HfPtSSe3 (Cm) was studied in rev-vdW-DF2, where its formation enthalpy equals -0.88 eV per atom.
Within HSE06, BaAgRu2O8 (C2/m) is found to have a calculated band-gap energy of 0.00 eV.
Within SevenNet-l3i5 (machine-learned potential), trigonal ordered Na₀.₅Li₀.₅BC (No. 164) (superlattice period 3 + 3) is found to have a formation enthalpy of -0.24 eV per atom.
When C4H8N10O8 (P-1) is measured, the volume is 9.79 Å³/atom (296 K, diffraction). triclinic C₄H₈N₁₀O₈ (No. 2) was studied in HSE06+D3(BJ), where its volume per atom equals 9.8 A^3/atom.
A substitutional F impurity at the S site in tetragonal Cu₂MgSiS₄ (No. 121) (in the growth environment that most promotes this defect) was studied in r²SCAN with HSE06 band edges, where its ΔHf (EF = E_VBM + Eg/2) equals 2.29 eV.
Nb3Rh2In3 (P-62m) was studied in r²SCAN, where its plasma frequency equals 3.11 eV, its root mean square (RMS) electron velocity on the Fermi surface equals 4.08 ×10⁵ m/s, its ρ0 × λ equals 22.0 ×10⁻¹⁶ Ω m², its lowest Drude plasma frequency equals 2.76 eV, its ωp,max equals 3.72 eV and its resistivity–mean free path product along the best axis equals 14.5 ×10⁻¹⁶ Ω m².
As2SSe2 (R-3m) (-3% biaxial strain in the (0001) plane) was studied in r²SCAN+D3(BJ), where its lowest ω_opt(Γ) (< 0 if imaginary) equals 63.06 cm⁻¹.
Within PBEsol, KNa4I5 (Immm) is found to have a hole effective mass (harmonic mean over directions) of 0.806 m₀, an arithmetic mean of the Voigt and Reuss shear moduli of 8.22 GPa, an E_VRH of 21.00 GPa, a ν (Hill average) of 0.277 and a speed of sound (longitudinal, polycrystalline) of 2.706 km s⁻¹.
Within r²SCAN, tetragonal ZnBeS₂ (No. 122) is found to have a square of the largest thickness-shear coupling factor k of 0.0 %, a maximum e31,f of 0.03 C/m² and an energy harvesting figure of merit in the optimum orientation of 0 GPa.
Within r²SCAN, Ti2MnIn (P4/mmm) (remark: metallic, and in good metals electrons carry most of the heat) is found to have a Pugh's ratio B/G of 1.74, a longitudinal sound velocity of 4.92 km s⁻¹, a transverse sound velocity of 2.80 km s⁻¹, an average sound velocity of 3.12 km s⁻¹, a Debye temperature θD of 362 K and a minimum lattice contribution to the thermal conductivity of 0.89 W/mK.
A substitutional Sb impurity at the Ge site in pseudowollastonite-type barium germanate (No. 15) (8f (0.12, 0.46, 0.25)) was studied in DD-RSH-CAM, where its ε(1+/0) − Ev equals 5.07 eV, its Ec − ε(1+/0) equals 2.67 eV, its ε(0/1-) − Ev equals 5.24 eV and its Ec − ε(0/1-) equals 2.51 eV.
When CdS (F-43m) is measured, the volume is 24.81 Å³/atom (diffraction). Within HSE06+D3, rhombohedral cadmium sulphide (CdS) (No. 166) is found to have a volume per atom of 25.4 A^3/atom.
Tb on Ba's site in BaMg(CO3)2 (R-3c) was studied in r²SCAN with HSE06 band edges (remark: further charges may be stable; 4f levels left out), where its ε(2-/3-) − Ev equals 5.57 eV and its Ec − ε(2-/3-) equals 0.71 eV.
Within r²SCAN, monoclinic Pd₂SnTe (No. 14) is found to have a ⟨V_Bader⟩(Pd) of 19.2 Å^3, a ⟨V_Bader⟩(Sn) of 19.7 Å^3 and a ⟨V_Bader⟩(Te) of 26.7 Å^3.
rhombohedral Sr₃PtO₆ (No. 148) (temperature: 600 K) was studied in r²SCAN, where its size of cubic forces relative to harmonic forces in per cent for classical thermal motion equals 22, its percentage contribution of four-phonon processes to the scattering of heat-carrying phonons equals 8 and its percentage of κ_lat carried by phonon coherences equals 16.
Conduction electrons in monoclinic RhSbP (No. 14) was studied in HSE06 with spin–orbit coupling, where its thermoelectric power at 600 K and a carrier density of 1e+18 cm⁻³ equals -651 μV/K, its thermoelectric power at 600 K and a carrier density of 1e+19 cm⁻³ equals -480 μV/K, its thermoelectric power at 600 K and a carrier density of 1e+20 cm⁻³ equals -291 μV/K and its thermoelectric power at 600 K and a carrier density of 1e+21 cm⁻³ equals -139 μV/K.
Within r²SCAN, trigonal Hf₂TiC₃ (No. 164) is found to have an ε1 at 633 nm of 4.1 and an imaginary part of the relative permittivity at 633 nm of 15.
rhombohedral gallium molybdate (Ga₂Mo₃O₁₂) (No. 167) was studied in r²SCAN+U, where its density equals 3.56 g cm⁻³ and its E_compound − E_competing phases equals 1 meV/atom.
Within r²SCAN, HgWO3F2 (P21/m) is found to have a calculated minimum vertical band gap in the presence of SOC of 3.82 eV.
Cr2GeTe6 (P-31m) was studied in r²SCAN+rVV10, where its nearest-neighbour bond length d(Cr–Te) equals 2.71 angstrom and its nearest-neighbour bond length d(Ge–Te) equals 2.86 angstrom.
InBO₃(101̄4) (R3̄c) covered by Cu(100) (Fm3̄m) was studied in r²SCAN+rVV10 (remark: this method failed a lab check: work of separation), where its interface separation energy equals 1.15 J m⁻².
a SnO₂(100) (P4₂/mnm)/NdN(100) (Fm3̄m) junction was studied in r²SCAN+rVV10 with HSE06 band edges (remark: 4f levels left out), where its barrier height for holes going from SnO₂ to NdN equals -3.27 eV and its barrier height for electrons going from NdN to SnO₂ equals -0.917 eV.
Within PBEsol, monoclinic Nb₂NiPt₃ (No. 5) is found to have an avg. distance from Pt to its 12 NNs of 2.764 angstrom and an avg. distance from Ni to its 12 NNs of 2.759 angstrom.
Within HSE06, BaMn2Sb2 (I4/mmm) is found to have an electronic dielectric constant of 11.5, an optical refractive index of 3.40, a birefringence of 0.110, a R (below Eg) of 0.297 and an electronic part of the polarisability (αel) of 25.6 Å³ per formula unit.